Within r2SCAN+rVV10, an ordered Sc0.8In0.2N(001) slab (I4/m, #87) (4.5 Å film) (remark: doubtful: it includes the strain energy of another functional's geometry) is found to have a surface energy σ of 1.4 J m-2.
ZrSiC2 (P3m1, #156) (-1.5% biaxial strain in the (0001) plane) was studied in r²SCAN, where its E_strain equals 4.845 meV atom⁻¹ and its average in-plane stress (tensile positive) equals -3.875 GPa.
SrAl2Ga2 (P-3m1, #164) was studied in PET-MAD-S 1.6 (machine-learned potential), where its incompressibility equals 45 GPa.
When SrO2 (I4/mmm) is measured, the density is 4.71 g/cm³ (tetragonal, X-ray density). SrO2 (I4/mmm) was studied in r²SCAN, where its volumetric mass density equals 4.76 g/cm3, its energy above the convex hull of competing phases equals 9 meV atom⁻¹ and its crystal binding energy relative to isolated atoms equals 4.58 eV per atom.
KLiZnS2 (P3m1, #156) was studied in r²SCAN, where its conduction-band density of states effective mass equals 0.27 mₑ, its effective electron mass mn* in the direction of lowest mass equals 0.23 mₑ, its electron effective mass in the heaviest direction equals 0.44 mₑ, its energy separation to the next conduction band at the CBM equals 2.33 eV, its hole density-of-states effective mass equals 3.15 mₑ and its lowest hole effective mass in any crystal direction equals 1.17 mₑ.
OsSe2 (Pnnm) was studied in r²SCAN, where its net magnetic moment μ equals 0.0 μB per atom.
Within r2SCAN+rVV10, Ag3CuF6 (R-3, #148) is found to have a ΔEf of -1.5 eV per atom.
Within PBE+D3(BJ), an isolated sheet of Pt3Se4Te2 (two layers, turned 180°, Se over Te) is found to have a bilayer binding energy of 0.672 J m-2.
Within GGA-PBE, ordered Al0.5Ga0.5P0.25As0.5Sb0.25 (Amm2, #38) (1 + 1 superlattice) (remark: doubtful: the gap is so narrow that the bands may be inverted) is found to have a hole effective mass (harmonic mean over directions) of 0.118 mₑ.
Cu3(NH3)4Br4 (I4/m, #87) was studied in r²SCAN, where its calculated Eg^dir equals 0.65 eV.
Within r²SCAN, Ti2TcB4 (Imm2, #44) is found to have a ΔEf of -0.9 eV per atom.
a TaGeSi(010) slab (Fdd2, #43) (4.4 Å film) was studied in DFT-LDA, where its avg. NN distance rNN equals 2.526 Å, its distance between the top and bottom atomic planes of the slab equals 2.761 Å and its smallest interatomic separation equals 2.466 Å.
In experiments on MoP (P-6m2) at ambient pressure, the volume is 14.35 Å³/atom (diffraction). MoP (molybdenum monophosphide) (P-6m2, #187) (at 2 GPa) was studied in AM05, where its volume per atom equals 14 Å^3/atom.
Within r2SCAN+U, CrB3O6 (P6_3/mmc, #194) is found to have a volumetric mass density of 2.45 g/cm3 and an energy above the convex hull of competing phases of 79 meV atom⁻¹.
TaTiMo2 (Fm-3m, #225) was studied in PET-MAD-S 1.6 (machine-learned potential), where its incompressibility equals 173 GPa.
Within HSE, PON (phosphoryl nitride) (Pna2_1, #33) is found to have an electronic contribution to the dielectric constant of 2.62, a lowest zone-center optical phonon frequency of 93 cm^-1 and a highest zone-centre phonon wavenumber with the longitudinal-optical (LO) correction of 1519 cm^-1.